Simulation summary

tetragonal Ag₂InGaSe₄ (space group I-4) / HSE06+D3 / net moment 0.00 μB per atom
orthorhombic Y₂Mo₃O₁₂ (space group Pba2) / r²SCAN / vibrational free energy (50 K) 70 meV/atom / vibrational free energy (100 K) 68 meV/atom / vibrational free energy (200 K) 56 meV/atom / vibrational free energy (298 K) 37 meV/atom / vibrational free energy (600 K) -58 meV/atom / vibrational free energy (1000 K) -237 meV/atom
monoclinic CsK₃Cd₂Pb₂ (space group Pm) / r²SCAN shifted to the HSE06 gap+SOC / refractive index at 589 nm (at 52° from c) 3.95 / refractive index at 589 nm (along b) 3.51 / refractive index at 589 nm (at 38° from a) 2.47
rhombohedral Ge₄SSeTe₂ (space group R-3m) / LDA (remark: without LO-TO splitting) / top optical phonon 214 cm⁻¹
Nb2RuIr5 (space group Pbam) / r²SCAN / plasma frequency 4.91 eV / rms Fermi velocity 5.31 ×10⁵ m/s / resistivity times mean free path 11.7 ×10⁻¹⁶ Ω m² / lowest plasma frequency 4.75 eV / highest plasma frequency 5.06 eV / resistivity times mean free path along best axis 11.0 ×10⁻¹⁶ Ω m²
infinite-layer LaNiO₂, uniaxial [001] strain of +2.4% / PBEsol+DMFT / largest lasting moment of a d shell in the paramagnet 0.779 μB / largest instantaneous moment of a d shell 1.086 μB
non-crystalline germanium-antimony-selenium (20 at.% Ge, 12 at.% Sb and 68 at.% Se) / r²SCAN+rVV10 (remark: a learned potential made the glass) / density 4.46 g/cm³
hexagonal AuAg₃ (space group P6₃/mmc) / HSE06 (remark: doubtful: it includes the strain energy of another functional's geometry) / energy of formation -0.03 eV per atom
cubic Cu₂MnGa (space group Fm-3m), moments aligned in the same direction / GGA-PBEsol (remark: doubtful) / net moment 0.82 μB per atom
trigonal RbCeMgBr₆ (space group P-31c) / r²SCAN+U / other spins edge below the valence band top 1.45 eV / other spins edge above the conduction band bottom 0.85 eV
Sn4TeS3 (space group Pm), holes / r²SCAN+SOC (remark: The undoped crystal's own electrons and holes change the coefficient by 10 μV/K or more up to 10¹⁸ per cm³ at 600 K and up to 10¹⁹ at 900 K, and the second set's often at heavier doping and lower temperature too. Those values hang on the gap, and on giving electrons and holes the same relaxation time. r2SCAN usually makes a gap too narrow. HSE06 gives these bands a gap of 0.66 eV) / highest power factor over relaxation time (300 K) 6.4 ×10¹⁰ W/(m K² s) / highest power factor over relaxation time (600 K) 12 ×10¹⁰ W/(m K² s) / highest power factor over relaxation time (900 K) 18 ×10¹⁰ W/(m K² s)
zinc-blende BP (space group F-43m) / PBE+D3 / highest phonon at Γ with LO-TO splitting 828 cm⁻¹ / LO phonon at Γ 828 cm⁻¹ [observed: zone-centre LO phonon 828.9 cm⁻¹ (zincblende, 298 K, Raman scattering)]
C10H8N2S (space group P-1), at 1.5 GPa / LDA / volume 8.5 Å³ per atom [observed: C10H8N2S (P-1) at ambient pressure: volume 10.49 Å³/atom (120 K, diffraction)]
monoclinic Tl₂Ti₃O₇ (space group P2₁/m) / r²SCAN / energy above hull 0.0 meV/atom / cohesive energy 5.89 eV/atom / density 6.28 g/cm³ / formation energy with spin-orbit coupling -2.682 eV/atom
tetragonal YSi₂(001) with a ThSe(100) overlayer / r²SCAN+rVV10 / work of separation 1.37 J/m² / shortest distance across 2.80 Å / contact potential -1.81 eV
CrPt4Cu3 (space group I4/mmm) / r²SCAN / elastic constant (C11) 287 GPa / elastic constant (C12) 183 GPa / elastic constant (C13) 179 GPa / elastic constant (C33) 246 GPa / elastic constant (C44) 98.5 GPa / elastic constant (C66) 112 GPa